formula	space group	case	theory	remark	result	measured
YVO3	P63cm	-	r2SCAN+U	-	volume per atom 12.6 A^3/atom	YVO3 (Pnma): volume 11.14 Å³/atom (diffraction)
YBiO4	P2/c	-	r2SCAN+SOC	The undoped crystal's own electrons and holes change the coefficient by 10 μV/K or more up to 10¹⁸ per cm³ at 900 K, and the second set's often at heavier doping and lower temperature too. Those values hang on the gap, and on giving electrons and holes the same relaxation time. r2SCAN usually makes a gap too narrow. HSE06 gives these bands a gap of 2.20 eV	Seebeck coefficient along the maximum-conductivity direction at zero doping and T = 900 K -587 uV/K; thermoelectric power of the undoped crystal along its second-best conducting axis at 900 K -529 uV/K; S (undoped, third-best conducting axis, 900 K) -664 uV/K	-
ZnMoTeO6	P21212	-	r2SCAN+D4	-	crystal density 5.38 g/cc; formation energy with respect to competing phases 7 meV per atom	density 5.3 g/cm³ (orthorhombic, directly measured, not from cell)
CoSi2	Cmce	neutral vacant silicon site, 8f (0, 0.16, 0.34), under silicon-rich growth conditions	r2SCAN	-	unrelaxed formation energy E_f 2.66 eV; total magnetic moment change ΔM 0.0 μ_B	-